DFT results

| Crystal | Space group | System | Theory | Result | lab value |
|---|---|---|---|---|---|
| Rb3VF6 | C2/m | - | r²SCAN+U and HSE06 | maximum polar-mode LO frequency ωLO 562 cm-1 | - |
| TlHgCl3 | Pnma, no. 62 | - | rev-vdW-DF2 | calculated band gap 2.4 eV | band gap = 2.74 eV (single crystal, 292 K, optical absorption edge) |
| CoNi | P-3m1, no. 164 | double counting: fixed, bands: r2scan, kelvin: 600 | r²SCAN+DMFT at 600 K with a fixed double counting, paramagnetic | DMFT gap in the paramagnetic phase 0.0 eV | - |
| Sc2AsTe | R-3m, no. 166 | - | PBEsol+SOC | ωp (E ∥ a) 4.3 eV; ωp (E ∥ c) 2.7 eV | - |
| Li2GdZn9 | C2/m, no. 12 | - | PBE+U | lattice parameter along the a axis 12.57 Å; b lattice parameter 10.54 Å; lattice constant c 6.826 Å; conventional unit cell angle β 122.3 deg | - |
| Ta3NbW2C3 | P3m1, no. 156 | - | WC | density of states within about 0.2 eV of the Fermi energy 0.356 states/eV per atom | - |
| Rb3AgPu2O9 | P-3m1, no. 164 | - | r²SCAN+U | Ag-site Vzz -0.56 ×10²¹ V/m²; (Vxx − Vyy)/Vzz at the Ag site 0.00 | - |
| inverse perovskite Sr3SnO | - | - | HSE06 | heat of formation -1.6 eV atom⁻¹ | - |